formula; space group; system; method; remark; volume [A^3/atom]; experiment
MnRhAl2; P4/mmm; -; r2SCAN meta-GGA; -; 13; -
Pb2SnSe3; P-3m1; -; DFT (PBEsol); -; 28; -
rock-salt calcium telluride; -; biaxially strained by +1% in the (001) plane; r2SCAN meta-GGA; -; 33; unstrained CaTe (Fm-3m): volume = 31.93 Å³/atom (diffraction)
VNb2C; P63/mmc; -; DFT (PBEsol); not the ground state; 14; -
Ag4CoSc3O8 (silver cobalt scandium oxide); R-3m; -; r2SCAN+rVV10; -; 13; -
ZrNbSb (zirconium niobium antimonide); I4/mmm; -; r2SCAN meta-GGA; -; 21; -
ordered Ge0.5Si0.5As; P63/mmc; -; r2SCAN+rVV10; -; 24; -
RuO2; P42/mnm; -1% uniaxial strain along [001]; GFN1-xTB (tight binding); -; 11; unstrained RuO2 (P42/mnm): volume = 10.46 Å³/atom (diffraction)
fcc Ca; Fm-3m; -; r2SCAN meta-GGA; -; 43; volume = 43.34 Å³/atom (diffraction)
Fr2TlScCl6 (francium thallium scandium chloride); Fm-3m; -; HSEsol; -; 33; -
ordered In0.5Al0.5P0.5Sb0.5; Pm; -; r2SCAN meta-GGA; -; 27; -
Hf2O2(CO3)F2; Amm2; -; HSE06 hybrid DFT; -; 17; -
CsCd4As2I3; P42/mmc; -; r2SCAN+rVV10; -; 36; -
ordered Ge0.25Sn0.375Si0.375; R3m; -; MACE-MPA-0 (machine-learned potential); -; 26; -
Ta4C3Sb2; P-3m1; -; r2SCAN+rVV10; -; 16; -
Mo2CAl; P-6m2; -; DFT (PBEsol); -; 13; -